| compound | space group | system | functional | result | lab value |
|---|---|---|---|---|---|
| HfRh$_2$Cu | P4/mmm | neutral hafnium-on-copper antisite defect (Hf$_{\mathrm{Cu}}$), 32-atom supercell | rMS-RPBEl | N(E) within ~0.4 eV of E$_F$ 0.501 states/eV per atom | - |
| NbZr$_3$Se$_5$Te$_3$ | P3m1 | lattice parameters set to NbMo$_3$Se$_5$Te$_3$ values | GGA-PBEsol | N(E) within ~0.4 eV of E$_F$ 0.746 states/eV per atom | - |
| Zr$_4$AuAs | P4/mcc | zirconium-site niobium (Nb$_{\mathrm{Zr}}$), on 1 of 16 sublattice sites | r2SCAN+D3(BJ) | N(E) within ~0.4 eV of E$_F$ 0.701 states/eV per atom | - |
| U$_2$AsN$_2$ | P-3m1 | - | r²SCAN | N(E) within ~0.4 eV of E$_F$ 0.794 states/eV per atom; spin polarization around the Fermi energy 96.48 %; max. atomic spin moment m$_s$ 1.306 Bohr magnetons | ordered moment 1.6 μB (for U, 4 K, neutron diffraction) |